Within PBE, Ga2 Ir1 Zn1 in P4$_2$/mnm is found to have a cell volume per atom of 18.1 Å³/atom.

Within r2SCAN+rVV10, Br1 Ca1 Te2 in Cmcm is found to have a cell volume per atom of 29.6 Å³/atom.

LiNbO3-type ZnSnO$_3$ in R3c was studied in r2SCAN, where its cell volume per atom equals 11.2 Å³/atom.

Within r2SCAN+rVV10, Ge1 S1 in Cmcm is found to have a cell volume per atom of 20.1 Å³/atom. In the lab, Ge1 S1 (Pnma) shows a volume of 20.48 Å³/atom (diffraction).

IrBeSi in Pnma was studied in r2SCAN, where its cell volume per atom equals 12.0 Å³/atom.

Hg1 Lu2 O6 Ti1 in R3 was studied in r2SCAN, where its cell volume per atom equals 13.3 Å³/atom.

Al4 Ca2 Se7 Te1 in Pm was studied in r2SCAN, where its cell volume per atom equals 26.4 Å³/atom.

Within r2SCAN, Ge3 O10 Ti2 in Pmn2$_1$ is found to have a cell volume per atom of 9.7 Å³/atom.

Within PBEsol, fcc Ca (+2% (111) biaxial strain) is found to have a cell volume per atom of 41.7 Å³/atom. Measurements on unstrained Ca (Fm-3m) find a volume of 43.63 Å³/atom (299 K, diffraction).

Within r2SCAN+D3(BJ), 2H-SnS2 in P-3m1 (-0.5% biaxial strain in the (0001) plane) is found to have a cell volume per atom of 22.7 Å³/atom.

K4 O18 Si3 Ta4 in P$\bar{4}$3m was studied in r2SCAN, where its cell volume per atom equals 13.7 Å³/atom.

B2 Co1 Lu1 Mn1 in I$\bar{4}$m2 was studied in r2SCAN, where its cell volume per atom equals 11.1 Å³/atom.

c-BAs (-1.2% (110) biaxial strain) was studied in r2SCAN, where its cell volume per atom equals 13.4 Å³/atom. Measurements on unstrained BAs (F-43m) find a volume of 13.63 Å³/atom (diffraction).

Al4 Li1 Pt1 Rh1 in P4/mmm was studied in PBE, where its cell volume per atom equals 15.4 Å³/atom.

Within r2SCAN+rVV10, Bi1 Ga1 Th1 in Cmcm is found to have a cell volume per atom of 27.1 Å³/atom.

Within r2SCAN+rVV10, Er1 Li1 Te2 in R$\bar{3}$m is found to have a cell volume per atom of 27.9 Å³/atom.